Simulation summary

Compound; Space group; Case; Method; Remark; ω_max(Γ) [cm-1]; experiment
ScZr₂Rh₄Zn; R-3m, rhombohedral; -; DFT (PBEsol); without LO-TO splitting; 263; -
RuAl₂; Fddd, orthorhombic; -; PET-MAD-S 1.6 (machine-learned potential); without LO-TO splitting; 465; -
Zr2Ru; P-3m1; -; PET-MAD-S 1.6 (machine-learned potential); without LO-TO splitting; 216; -
CsLiSO₄; F-43m, cubic; -; vdW-DF2; without LO-TO splitting; 994; -
SnPtS2Se2; C2/m; -0.8% uniaxial strain along [001]; rVV10; without LO-TO splitting; 300; -
RbAgF6; R-3; -; PET-MAD-S 1.6+D3(BJ) (machine-learned potential); without LO-TO splitting; 609; -
MoIrAu; P2₁/m, monoclinic; -; DFT (PBEsol); without LO-TO splitting; 214; -
Ba₂TcH₇; Cm, monoclinic; sheared by +6.75% between the [001] and [010] axes; HSE06 hybrid DFT; "doubtful: the cell may not be fully relaxed; without LO-TO splitting"; 1971; -
HgP2; Pna21; -; SevenNet-l3i5 (machine-learned potential); without LO-TO splitting; 419; -
Ag₂Ge₄Sb₅As; Cm, monoclinic; -; SevenNet-0 (machine-learned potential); without LO-TO splitting; 210; -
Ba2OPo; P4/nmm; -; DFT-LDA; without LO-TO splitting; 393; -
C₈H₆IN; P-1, triclinic; -; rVV10; without LO-TO splitting; 3120; -
C₂₂H₄F₈O₂; P-1, triclinic; -; PET-MAD-S 1.6+D3(BJ) (machine-learned potential); without LO-TO splitting; 3198; -
Ba₂Al₆O₁₁; Pnnm, orthorhombic; -; r2SCAN meta-GGA; without LO-TO splitting; 937; -
Ta2SiC; Immm; -; DFT (PBEsol); without LO-TO splitting; 773; -
Nb₂TaMo; Pmmm, orthorhombic; in the Nb₂WMo lattice; PET-OMAD-S (machine-learned potential); without LO-TO splitting; 246; -
Ba₃GeO₅; I4/mcm, tetragonal; -; r2SCAN meta-GGA; "has imaginary modes; without LO-TO splitting"; 754; -
Rh₂Ni₂Mg₃In; Fmmm, orthorhombic; +1.5% isotropic strain within the (100) plane; r2SCAN meta-GGA; without LO-TO splitting; 329; -
HgZnSeS; Cc; +1.2% uniaxial strain along [010]; HSE06 hybrid DFT; without LO-TO splitting; 296; -
Ca₂LaSbO₆; Pc, monoclinic; -; r2SCAN meta-GGA; without LO-TO splitting; 684; -
Rb₂AuI; R-3m, rhombohedral; -; SevenNet-l3i5 (machine-learned potential); without LO-TO splitting; 79; -
Rb₄IrO₄; C2/m, monoclinic; -; DFT (PBEsol); without LO-TO splitting; 695; -
herderite (CaBe(PO₄)F); -; -; r2SCAN meta-GGA; without LO-TO splitting; 1152; -
CdAs₂; I4₁22, tetragonal; uniaxial [110] strain of -2.25%; HSE06 hybrid DFT; without LO-TO splitting; 267; -
MgS; P6₃mc, hexagonal; -; r2SCAN meta-GGA; without LO-TO splitting; 431; MgS (Fm-3m): highest zone-centre phonon 240 cm⁻¹ (infrared spectroscopy)
Ge₂WF₈; P-1, triclinic; -; r²SCAN+U+rVV10; without LO-TO splitting; 636; -
AsP; P-3m1, trigonal; under 6 GPa pressure; rVV10; without LO-TO splitting; 410; -
HgBr₂; P3m1, trigonal; in the CdBr₂ lattice; rVV10; without LO-TO splitting; 148; -
α-Al₄SiC₄; -; +1.5% isotropic strain within the (0001) plane; HSE06 hybrid DFT; without LO-TO splitting; 933; -
Zn₂ScGa₃O₈; R-3m, rhombohedral; -; r2SCAN meta-GGA; without LO-TO splitting; 688; -
NiCu₃Ag₂; P-3m1, trigonal; uniaxial [0001] strain of -1%; DFT (PBEsol); without LO-TO splitting; 280; -
SrSbAsO₆; P312, trigonal; -; PET-OMAD-S+D3(BJ) (machine-learned potential); without LO-TO splitting; 685; -